According to r2SCAN, La4Pt2Cu5 (P2/m) has a per-atom electron population of the occupied Cu(3d) states of 9.7 and an occupied Cu 3d band centre relative to EF of -3.10 eV.

At the r²SCAN+U level, GdMoO4 (I41/amd) shows a mean atomic spin moment of gadolinium including its induced spin density of 7 Bohr magnetons and a mean atomic spin moment of molybdenum including its induced spin density of 1 Bohr magnetons.

According to r2SCAN, LaPtZnGa2 (Imm2) has a 44 component of the elastic stiffness tensor in Voigt notation of 44.0 GPa, a 55 component of the elastic stiffness tensor in Voigt notation of 40.6 GPa and a 66 component of the elastic stiffness tensor in Voigt notation of 28.0 GPa.

At the r²SCAN+U level, CoSO4 (P3121) shows an energy separation to the next valence band of the same spin of 0.02 eV.

Measurements on TmZn (Pm-3m) find a volume of 21.70 Å³/atom (diffraction). According to r2SCAN, TmZn (Pm-3m) has a V/N of 21.2 A^3/atom.

At the PBEsol+DMFT at 600 K with a fixed double counting, paramagnetic level, CaCoNi2 (R-3m) (double counting: fixed, bands: pbesol, kelvin: 600) shows an energy gap from paramagnetic DMFT of 0.0 eV, a DMFT quasiparticle mass enhancement m*/mb of 2.72, a Sommerfeld coefficient γ per formula unit from DMFT of 57.0 mJ/(mol K²), a max. long-lived local moment mz (DMFT, PM phase) of 1.22 Bohr magnetons and a largest instantaneous local magnetic moment along one axis from DMFT of 1.67 Bohr magnetons.

According to r2SCAN, ZrRh2Ga (I4/mmm) has a V/N of 15.5 A^3/atom.

According to r²SCAN+rVV10, TlSbTeSe (R3m) (remark: may be too low, without LO-TO splitting) has a highest lattice vibrational frequency of 174 cm^-1.